DFT results

Formula & Space group & Case & Method & Remark & Result & experimental value \\
\hline
hexagonal molybdenum disulfide (0001) on top of cubic cadmium selenide (111)A & - & - & r2SCAN+rVV10 & - & work of interfacial separation 0.33 J/m^2; smallest cross-interface atomic separation 3.11 Å; interfacial dipole energy -0.11 eV & - \\
Hf2TiPd2Ni2Sb4 & Pm & - & BLYP & - & DOS near EF (about ±0.4 eV) 0.414 states/eV per atom & - \\
BaCdSbF & P4/nmm & - & HSE06 with spin-orbit coupling where it matters, at 300 K & - & density of states effective mass of holes calculated with the HSE06 hybrid functional 0.88 m0 & - \\
dibarium trisilicate & P2_1 & - & rigid-ion Morse (force field) & - & volume 16.1 A^3/atom & volume = 15.67 Å³/atom (diffraction) \\
rhombohedral iron(III) fluoride & R-3c & 300 K & r2SCAN+U & - & ω at 50% κph accumulation 83 cm^-1; ω at 90% κph accumulation 300 cm^-1 & - \\
Pt3In2Ga2 & C2/m & - & r2SCAN & - & electric field gradient (EFG) Vzz at indium nuclei -7.48 ×10²¹ V/m²; electric field gradient asymmetry η at the indium nucleus 0.79; unsigned quadrupole coupling constant (QCC) of In 140 MHz; highest pure quadrupole resonance frequency of indium 22.1 MHz; electric field gradient (EFG) Vzz at gallium nuclei -6.67 ×10²¹ V/m²; electric field gradient asymmetry η at the gallium nucleus 0.61 & - \\
Bi2Hg3S2Cl8 & C2/m & - & r2SCAN+rVV10 & - & highest lattice vibrational frequency 355 cm^-1; frequency of the highest longitudinal optical (LO) mode at the Γ point 355 cm^-1; mean vibrational frequency 141 cm^-1; TD derived from the average phonon frequency 270 K; max. phononic bandgap width 9 cm^-1; E_ZPE 26.2 meV atom⁻¹ & - \\
LaIr2AlB & Cmcm & - & r2SCAN & - & E_form -0.83 eV/atom & - \\
Mg5Hf & P4/mmm & - & r2SCAN & - & N(EF) 0.41 per eV per atom & - \\
SrAuGe & P6_3/mmc & - & r2SCAN & - & magnetization 0.042 T; spin polarization at the Fermi level -48 % & - \\
Ba3Ni4Ge4 & Immm & - & r2SCAN & - & reflectance at 450 nm 38 %; reflectance at 550 nm 48 %; reflectance at 633 nm 53 %; reflectance at 650 nm 54 % & - \\
URuS3 & Pnma & - & r2SCAN & - & G 55.5 GPa; elastic modulus 143 GPa; negative ratio of transverse to axial strain 0.29; ρ 7.89 g/cm^3; incompressibility K 110 GPa; A^U 1.0 & - \\
Bi6CdNb3O18 & P1 & - & r2SCAN & - & fully spin-polarised energy range at the top of the valence band 0.07 eV; conduction band edge splitting ΔEc between spin channels 2.37 eV & - \\
Ru4Al3Ge & Im-3m & - & PBEsol & - & K0 231 GPa & - \\
BaPd3In2 & P6/mmm & - & r2SCAN & - & absorption cross section per unit volume of a small sphere in water from 400 to 700 nm 24 μm²/μm³; absorption cross section per unit volume of a small sphere in water from 700 to 1350 nm 5.5 μm²/μm³ & - \\
BaMg5Sn2 (121) surface & Immm & - & r2SCAN & - & surface energy γ 0.62 J/m^2 & - \\
BaMg11Ag & C2/m & - & r2SCAN & - & elastic stiffness C44 38.3 GPa; elastic stiffness C55 16.3 GPa; elastic stiffness C66 15.0 GPa; elastic stiffness C15 -0.9 GPa; elastic stiffness C25 -6.3 GPa; elastic stiffness C35 3.3 GPa & - \\
BiAl3Te3 & Cm & - & r2SCAN+rVV10 & - & net magnetization 0.00 μB/atom & - \\
K2Li2PuS4 & C2/m & - & r2SCAN & - & Li–S nearest-neighbor distance 2.41 Å; Pu–S nearest-neighbor distance 2.70 Å; K–S nearest-neighbor distance 3.28 Å & - \\
In2Si2S3O3 & P1 & +2% uniaxial strain along [001] & TPSS & - & calculated band-gap energy 1.90 eV & - \\
Co2TeO6 & P4_2/mnm & - & r2SCAN+U & - & highest lattice vibrational frequency 814 cm^-1; mean vibrational frequency 456 cm^-1; TD derived from the average phonon frequency 875 K; max. phononic bandgap width 131 cm^-1; E_ZPE 84.9 meV atom⁻¹; specific isochoric heat capacity cv at T = 298 K 0.441 kJ/(kg K) & - \\
SrRh6Bi4 & P-6m2 & - & r2SCAN & - & N(EF) including spin-orbit coupling 0.51 per eV per atom & - \\
monoclinic CaGe2O5 & - & Li_Ca, growth conditions giving the lowest defect formation energy & r2SCAN with HSE06 band edges & further charges may be stable & defect formation energy of the +1 charge state for EF at the valence band edge 2.25 eV; defect formation energy of the 0 charge state for EF at the valence band edge 1.69 eV; defect formation energy of the -1 charge state for EF at the valence band edge 3.08 eV & - \\
MnSi & P21/c & - & r2SCAN & - & mean Mn Bader volume 10.8 Å^3; mean Si Bader volume 12.7 Å^3 & - \\
Hf8Zr7WO32 & P1 & - & r2SCAN & - & K0 222 GPa & - \\
K2Na(CO3)(HCO3)·2H2O & Pnma & - & r2SCAN+rVV10 & - & H–O nearest-neighbor distance 0.98 Å; C–O nearest-neighbor distance 1.26 Å; Na–O nearest-neighbor distance 2.27 Å; K–O nearest-neighbor distance 2.68 Å & - \\
RbTlOsF6 & P312 & - & r2SCAN & - & absolute value of the spin moment μS at the Os site (SOC included) 0.94 μ_B & - \\
LaWFe & Imma & - & r2SCAN-L & - & DOS near EF (about ±0.4 eV) 1.101 states/eV per atom & - \\
Pm-3m RuAl(100) on Pnma SrSnO3(010) & - & - & r2SCAN+rVV10 & - & smallest cross-interface atomic separation 2.12 Å; interfacial dipole energy 0.0988 eV & - \\
Ag2MnAuCl8 & P-1 & - & r2SCAN+U & - & mean Mn spin magnetic moment including the spin polarization it induces 4 μ_B & - \\
SrMg2N2 & P-3m1 & interstitial H, in the growth that favours it most & r2SCAN with HSE06 band edges & further charges may be stable & defect formation energy of the +1 charge state for EF at the valence band edge -0.65 eV; defect formation energy of the -1 charge state for EF at the valence band edge 3.84 eV & - \\
C6H18FeHgN4Sb2Se5 & P-1 & - & r2SCAN+rVV10 & - & G 8.4 GPa; elastic modulus 21.8 GPa; negative ratio of transverse to axial strain 0.29; ρ 3.77 g/cm^3; incompressibility K 17.4 GPa; A^U 1.0 & - \\